Calculated properties

CrAsTe in Pmn21, #31; r2SCAN+rVV10; magnetic moment 1.00 μB/atom
gallium thorium selenide (GaTh3Se3) in Pm-3m, #221; phonons alone in r2SCAN, at 300 K; mean free path of electrons at 300 K in r2SCAN 14.0 nm
defect chalcopyrite CdGa2S4; TASK; calculated smallest direct gap 3.776 eV [experiment: smallest direct gap = 3.25 eV (thiogallate, 300 K, forbidden transition, optical)]
IrSbAs in P21/c, #14; r2SCAN; volume 20.0 Å³/atom
Hg(OH)F in Pmn21, #31; r2SCAN; electronic permittivity by r2SCAN 4.18
wurtzite BN; PBE; volume 6.0 Å³/atom [experiment: BN (F-43m): volume = 5.91 Å³/atom (diffraction)]
KLiTe in P4/nmm, at 1 GPa; PBEsol; change in volume -4.112 %
ThAlH in Cmcm, wavelength: 633, thickness: 10; r2SCAN+rVV10, for the best-conducting or the mean polarisation; energy of the lowest plasmon for the best-conducting or the mean polarisation 15.04 eV
cobalt uranium oxide (Co2U5O12) in P-1, #2; r2SCAN+U; density 9.59 g/cm³; energy above competing phases 132 meV/atom
AuPd2Sn intermetallic in P-6m2, #187; MACE-MPA-0 (machine-learned potential); lowest optical phonon at the zone centre (negative if imaginary) 63.35 cm⁻¹
cobalt boride (CoB2) in Pnma, #62; r2SCAN; formation energy -0.04 eV/atom
AgIn3 in P-6m2; PBEsol (remark: doubtful); mean Fermi velocity 10.78 10⁵ m/s
zincblende GaSb, under biaxial strain of -1% in the (001) plane; PBEsol; density 5.646 g/cm³; mean distance to the nearest neighbour 2.635 Å; shortest distance from Ga to its first shell of neighbours 2.635 Å; longest distance from Ga to its first shell of neighbours 2.635 Å; strain normal to the (001) plane 0.828 % [experiment: unstrained GaSb (F-43m): density = 5.619 g/cm³ (single crystal, 293 K)]
beryllium zinc sulfide (BeZnS2) in R3m, #160, +1.5% strain applied along the [0001] axis; PBEsol; lattice constant a 3.595 Å; lattice constant c 18.03 Å; density 3.418 g/cm³; mean distance to the nearest neighbour 2.162 Å; shortest distance from Be to its first shell of neighbours 2.096 Å; longest distance from Be to its first shell of neighbours 2.178 Å
La4Rh3 in I-43d; PBEsol; mean linear thermal expansion at 300 K in the full quasi-harmonic approximation by PBEsol 12.9 10⁻⁶/K; share of the positive part of the expansion at 300 K that modes with a negative Grüneisen parameter cancel, by PBEsol 0.0 %
manganese boride (MnB4) in Immm, #71; r2SCAN; density 4.48 g/cm³; energy above competing phases 12 meV/atom; cohesive energy 5.82 eV/atom; states at Fermi level 0.06 per eV per atom [experiment: MnB4 (monoclinic): density = 4.45 g/cm³ (theoretical density from lattice)]
SeO2 in Ama2, #40; diffusion Monte Carlo on cohesion (with LDA's fixed nodes); cohesive energy by diffusion Monte Carlo 3.32 eV per atom
B2 GaRu in Pm-3m; PBE+SOC; density of states within about 0.2 eV of the Fermi level 0.939 states/eV per atom; mean Fermi velocity 4.531 10⁵ m/s
antifluorite Li2Se; PBE; volume 18.1 Å³/atom [experiment: volume = 18.05 Å³/atom (diffraction)]
iron rhenium oxide (FeReO5) in C2/c, #15; r2SCAN+U; density 4.98 g/cm³
WC-type NbN; PBEsol (remark: doubtful); resistivity at 300 K 30.4 μΩ cm [experiment: NbN (phase not stated): resistivity = 78 μΩ cm]
strontium niobium oxide (SrNb2O6) in P-3, #147; HSE06; electronic permittivity 3.72; lowest optical vibration at Γ 119 cm⁻¹; highest vibration at Γ, with the longitudinal shift 818 cm⁻¹
Zr3CN2 in I4/mmm; r2SCAN; formation energy -1.67 eV/atom
nickel oxide (Ni3O4) in Cmmm, #65, double counting: following, kelvin: 600; PBEsol+DMFT at 600 K; magnetic ions' share of the states at the poorer edge of the gap by DMFT, taken as 0 if there is no gap or a wide band sets it 1 %